Computed values

With r2SCAN meta-GGA, we obtain for orthorhombic Mn₅ON₄ in Immm, #71 an elastic constant (C11) of 325 GPa, an elastic constant (C12) of 125 GPa, an elastic constant (C13) of 97.5 GPa, an elastic constant (C22) of 263 GPa, an elastic constant (C23) of 131 GPa and an elastic constant (C33) of 320 GPa.

Calculations on A-type promethium oxide with r2SCAN meta-GGA (remark: without LO-TO splitting) yield a highest zone-center phonon frequency of 474 cm⁻¹.

Calculations on orthorhombic V₂C (010) on top of monoclinic Nb₂Se (100), fit 2 with r²SCAN+rVV10 yield a work of separation of 2.89 J/m², a shortest distance across of 2.10 Å and a contact potential of -0.372 eV.

With r2SCAN meta-GGA, we obtain for the (111) surface of Cu2MnIn in Fm-3m (ending in half a plane of In over Cu) a surface energy of 1.5 J/m².

With r2SCAN meta-GGA, we obtain for tetragonal MgPtNbO₆ in P4₂nm, #102 a magnetisation of 0.12 T and a spin polarisation at Fermi level of -82 %.

With r²SCAN+rVV10 shifted to the HSE06 gap, we obtain for orthorhombic KCeCuTe₃ in Cmcm, #63 a refractive index at long wavelengths of 2.95, an electronic permittivity of 8.69, a refractive index at 589 nm of 3.39, a birefringence at long wavelengths of 0.507, a birefringence at 589 nm of 0.762 and an onset of direct absorption at 1 per μm of 1.52 eV.

Calculations on trigonal Zr₃C₂N in P3̄m1, #164 with r2SCAN meta-GGA yield a density of 6.76 g/cm³, an energy above competing phases of 2 meV/atom, a cohesive energy of 7.55 eV/atom and a states at Fermi level of 0.17 per eV per atom.

Calculations on tetragonal MgZnMn₄S₈ in I4̄m2, #119 with r2SCAN meta-GGA yield a highest phonon frequency of 392 cm-1.

Calculations on trigonal Ni₂AuCuIn₂ in P3m1, #156 with r2SCAN meta-GGA (remark: doubtful: it includes the strain energy of another functional's geometry) yield a formation energy of 0.0 eV per atom.

Calculations on monoclinic Na₂CeSbTe₄ in P2/m, #10 with HSE06 hybrid DFT yield a calculated least direct gap of 1.81 eV.

Calculations on triclinic C₁₆H₂₀CuN₁₄ in P1̄, #2 with r²SCAN+rVV10 yield a bulk modulus of 20 GPa.

With HSE06 + spin-orbit coupling, we obtain for electron transport in orthorhombic Y₃TaO₇ in Cmcm, #63 a Seebeck coefficient at 900 K (doping 1e+18 per cm³) of -759 μV/K, a Seebeck coefficient at 900 K (doping 1e+19 per cm³) of -561 μV/K, a Seebeck coefficient at 900 K (doping 1e+20 per cm³) of -363 μV/K and a Seebeck coefficient at 900 K (doping 1e+21 per cm³) of -169 μV/K.

Calculations on monoclinic Ni₂RhIr in Cm, #8 with r2SCAN meta-GGA yield a volume of 12 Å³ per atom.

With r²SCAN+rVV10, we obtain for monoclinic BaSrAu in C2/m, #12 an energy above hull of 44 meV/atom, a cohesive energy of 3.16 eV/atom, a density of 5.18 g/cm³ and a formation energy with spin-orbit coupling of -0.499 eV/atom.

With r2SCAN meta-GGA, we obtain for cubic Eu₂Ti₂O₇ in Fd3̄m, #227 an other spins edge below the valence band top of 0.53 eV and an other spins edge above the conduction band bottom of 2.43 eV.

With HSE06 + spin-orbit coupling, we obtain for p-type conduction in α-calcium hydride a Seebeck coefficient at 900 K (doping 1e+18 per cm³) of 766 μV/K, a Seebeck coefficient at 900 K (doping 1e+19 per cm³) of 568 μV/K, a Seebeck coefficient at 900 K (doping 1e+20 per cm³) of 370 μV/K and a Seebeck coefficient at 900 K (doping 1e+21 per cm³) of 179 μV/K.

With r2SCAN meta-GGA, we obtain for monoclinic Y₅Pt in C2/m, #12 a mean Bader basin volume (Y) of 27.8 Å³ and a mean Bader basin volume (Pt) of 37.6 Å³.

With r²SCAN with HSE06 band edges, we obtain for O incorporated on the As sublattice in monoclinic Be₂Si₂AsP₃ in C2, #5 (in the growth regime where the defect forms most readily) a formation energy with Fermi level at valence band top (charge +1) of 2.14 eV, a formation energy with Fermi level at valence band top (charge 0) of 3.48 eV and a formation energy with Fermi level at valence band top (charge -1) of 4.93 eV.

With r²SCAN+rVV10, we obtain for Sn-Si-Al-W-O glass (cation ratio Sn:Si:Al:W = 74:10:9:7) (remark: a learned potential made the glass) a density of 5.822 g/cm³, a Young's modulus of 109.635 GPa, a mean coordination of the cations of 5.429, a mean bond length of 1.998 Å and a formation energy of -1.979 eV/atom.

Calculations on monoclinic ZrTaFe₇ in Cm, #8 with SCAN+rVV10 yield a net magnetic moment of 1.6 μB per atom.

Calculations on the interface of KNbO₃ with Ba₀.₅Sr₀.₅Hf₀.₂₅Ti₀.₇₅O₃ (substrate: SrTiO₃(001)) with a dielectric-dependent hybrid + spin-orbit coupling yield a hole barrier from the first layer into the second of -0.123 eV, a calculated first layer's gap of 2.98 eV and a calculated second layer's gap of 3.63 eV.

Calculations on monoclinic Ca₂CoVO₆ in P2₁/m, #11 with HSE06 hybrid DFT yield a calculated least direct gap of 2.76 eV.

With r2SCAN meta-GGA, we obtain for CaLaCuAl7 in P4mm a field gradient Vzz (Ca) of 1.16 ×10²¹ V/m², a field gradient's asymmetry (Ca) of 0.00, a quadrupole coupling size (Ca) of 1.14 MHz, a highest NQR line (Ca) of 0.245 MHz, a field gradient Vzz (La) of 5.81 ×10²¹ V/m² and a field gradient's asymmetry (La) of 0.00.

With r2SCAN meta-GGA, we obtain for monoclinic K₄Na₂TeO₆ in P2₁/c, #14 a volume of 15 Å³ per atom. As measured, it has a volume of 15.38 Å³/atom (diffraction).